First-principles data

Compound; Symmetry; Case; Method; Remark; V/N [A^3/atom]; measured
LiI; Cmcm; -; PET-OMat-S (machine-learned potential); doubtful: it relaxed to a cell whose proportions differ from the given one's by over 8%; 33.7; LiI (Fm-3m): volume 27.00 Å³/atom (diffraction)
ZrTe; P-6m2; under uniaxial strain of -2.4% in the [0001] direction; r2SCAN+SOC; -; 24.1; unstrained ZrTe (P-6m2): volume 23.68 Å³/atom (diffraction)
BaSb8; P4/mmm; -; r2SCAN+rVV10; -; 31.7; -
half-Heusler CdLiN; -; -; PET-OMat-S (machine-learned potential); -; 13.1; -
CoLa2BaO5; I4/mcm; -; r²SCAN; -; 15.3; -
W2MoO2Br11; P1; -; r2SCAN+rVV10; -; 28.8; -
rutile MgF2; -; -; PBE+D3(BJ); -; 11.0; volume 10.87 Å³/atom (diffraction)
BAlN2; R3m; -; GGA-PBEsol; -; 8.2; -